First-principles data

| Crystal | Space group | System | Theory | Bulk modulus [GPa] | observed |
|---|---|---|---|---|---|
| Si2B11O10S7 | P-3 | - | r2SCAN+rVV10 | 46 | - |
| wurtzite BAs | P63mc | - | DFT (PBEsol) | 141 | BAs (zinc blende, F-43m): bulk modulus = 148 GPa |
| BaFe2P2 | I4/mmm | - | PET-OMAD-S (machine-learned potential) | 78 | - |
| EuLuAgTe3 | Cmcm | - | r2SCAN+rVV10 | 44 | - |
| LiRuIn2 | Fm-3m | - | DFT (PBEsol) | 109 | - |
| alpha-diplatinum silicide | - | at 2.5 GPa | DFT (PBEsol) | 243 | - |
| Ti2Cu2In | P4/mbm | no spin | r2SCAN meta-GGA | 132 | - |
| L10 PtZn | P4/mmm | - | DFT (PBEsol) | 204 | - |
| Ti3Cd4C2 | R-3m | no spin | r2SCAN meta-GGA | 106 | - |
| NaCl-type barium monotelluride | - | - | PET-OMAD-S (machine-learned potential) | 30 | bulk modulus = 30.5 GPa (NaCl type, mean cation polyhedral modulus, equals crystal's by symmetry) |
| chalcopyrite silver aluminium telluride | - | - | DFT (PBEsol) | 50 | - |
| B2NP | Amm2 | -3% uniaxial strain along [100] | PBE+D3(BJ) | 168 | - |
| hexagonal lanthanum oxysulphide | - | at 16 GPa | DFT (PBEsol) | 175 | - |
| TiFeRuGe | F-43m | - | r2SCAN meta-GGA | 237 | - |
| YAg2B2C | I4/mmm | - | PET-OMat-S (machine-learned potential) | 129 | - |
| Hf3ZrN4 | P-6m2 | - | r2SCAN meta-GGA | 272 | - |
| C40 tantalum disilicide | - | - | DFT (PBE) | 185 | bulk modulus = 192.5 GPa (295 K, resonant ultrasound spectroscopy) |
| Co2ZnGeSi | P3m1 | - | r2SCAN meta-GGA | 176 | - |
| Sc2GaN3 | Immm | - | DFT (PBEsol) | 213 | - |
| lead dichloride | Fm-3m | - | DFT (PBEsol) | 43 | PbCl2 (Pnma): bulk modulus = 34 GPa |
| indium monobismuthide | P4/nmm | - | PBE+D3(BJ) | 41 | - |
| UBN | Cmcm | - | r2SCAN meta-GGA | 191 | - |
| VMo | Cmmm | - | r2SCAN meta-GGA | 235 | - |
| Pt | Fm-3m | - | DFT (PBEsol) | 288 | bulk modulus = 278.3 GPa (fcc) |
| antifluorite dilithium telluride | - | +2.4% uniaxial strain along [111] | DFT (PBEsol) | 26 | - |
| SrCd2Si2 | I4/mmm | - | DFT (PBEsol) | 61 | - |
| LiAg3Te2 | P-1 | - | r2SCAN+rVV10 | 49 | - |
| CaY2C | P-3m1 | - | r2SCAN meta-GGA | 46 | - |
| ScFe4P2 | P42/mnm | no spin | r2SCAN meta-GGA | 234 | - |
| ThCr2Si2-type Co2ScSi2 | - | - | PET-OMAD-S (machine-learned potential) | 162 | - |
| CaZnIn | P63/mmc | - | r2SCAN meta-GGA | 46 | - |
| TiMoN | I41md | - | r2SCAN meta-GGA | 228 | - |